First-principles data

crystal	symmetry	method	E$_{form}$ [eV per atom]	lab value
LiTi$_{3}$Se$_{6}$	No. 164	r2SCAN+rVV10	-1.35	-
BaAu$_{4}$ZnIn	No. 119	LDA	-0.42	-
MnCoSi2	P21	r²SCAN	-0.36	-
RbNaZn2P2	P-3m1	r2SCAN+rVV10	-0.54	-
HoPO4	I41/amd	vdW-DF-cx	-3.16	formation enthalpy = -1972 kJ/mol (powder, 298.15 K, oxide-melt solution calorimetry)
Sr$_{4}$Sb$_{2}$Te	No. 122	r2SCAN+rVV10	-1.51	-
InFeBr$_{6}$	No. 2	GGA-PBEsol	-0.70	-
Cs3La2US6	C2/m	r2SCAN+rVV10	-2.05	-
MgPbSeS	No. 1	PET-MAD-S 1.6 (machine-learned potential)	-1.07	-
NiCoPdS$_{4}$	No. 74	r²SCAN	-0.46	-
BaLaAgS2Se	Cmcm	GGA-PBEsol	-1.68	-
MgHg$_{2}$Te$_{3}$	No. 44	r²SCAN	-0.47	-